Simulation summary

CrFeTe5 (No. 58) | r²SCAN+rVV10 | cell volume per atom: 26.2 Å³ per atom
Rb2ZrI6 (Fm-3m) | DFT-PBEsol | cell volume per atom: 41.6 Å³ per atom
Zn3Sr4F14 (No. 189) | DFT (r2SCAN) | cell volume per atom: 13.4 Å³ per atom; vs experimental value: Zn3Sr4F14 (Cm): volume 13.49 Å³/atom (294 K, diffraction)
Ir3InNa4S8 (No. 166) | DFT (r2SCAN) | cell volume per atom: 18.6 Å³ per atom
CaAuSb (P63mc), +0.8% biaxial strain in the (10-10) plane | r²SCAN-L | cell volume per atom: 25.4 Å³ per atom; vs experimental value: unstrained CaAuSb (P63/mmc): volume 23.85 Å³/atom (diffraction)
BaAg2SnS2Se2 (C2) | PET-OMAD-S (machine-learned potential) | cell volume per atom: 25.7 Å³ per atom
Bi3Al2Ga (No. 31) | DFT (r2SCAN) | cell volume per atom: 32.3 Å³ per atom
W2Ti2CN (No. 44) | hybrid DFT (HSE06) | cell volume per atom: 12.1 Å³ per atom
CaMg4Zn2 (P42/mnm) | DFT (r2SCAN) | cell volume per atom: 22.3 Å³ per atom
CdCaGe (No. 129) | hybrid DFT (HSE06) | cell volume per atom: 24.0 Å³ per atom
TiK2I2Br4 (No. 12) | r²SCAN+rVV10 | cell volume per atom: 33.2 Å³ per atom
ScAgSe2 (No. 164) | DFT (r2SCAN) | cell volume per atom: 21.8 Å³ per atom
CaC2O4 (No. 53) | r²SCAN+rVV10 | cell volume per atom: 15.4 Å³ per atom
In3CuSb2Te2 (No. 115), -3% uniaxial strain along [100] | BEEF-vdW | cell volume per atom: 34.4 Å³ per atom
Ba3AlO5 (I4/mcm) | HISS | cell volume per atom: 16.6 Å³ per atom
ScNi3Ga2 (P63/mmc) | DFT-PBEsol | cell volume per atom: 13.2 Å³ per atom
Rh2DyGe2 (No. 139) | DFT (r2SCAN) | cell volume per atom: 17.3 Å³ per atom
Al2ScN3 (No. 119), at 10 GPa | PET-OMAD-S (machine-learned potential) | cell volume per atom: 11.1 Å³ per atom
HfTi5C4 (C2/m) | DFT (r2SCAN) | cell volume per atom: 12.7 Å³ per atom
Al2Ga2B3P7 (No. 44) | hybrid DFT (HSE06) | cell volume per atom: 16.3 Å³ per atom
GaRb2BS4 (No. 70) | r²SCAN+rVV10 | cell volume per atom: 25.7 Å³ per atom
ordered Ge0.5Sn0.5S0.75Se0.25 (No. 160) | DFT (r2SCAN) (remark: doubtful: it relaxed to a cell whose proportions differ from the given one's by over 8%) | cell volume per atom: 24.2 Å³ per atom
Zr5Sn3S (P63/mcm) | DFT (r2SCAN) | cell volume per atom: 21.1 Å³ per atom
Mg2C (No. 225) | PET-OMAD-S (machine-learned potential) | cell volume per atom: 13.3 Å³ per atom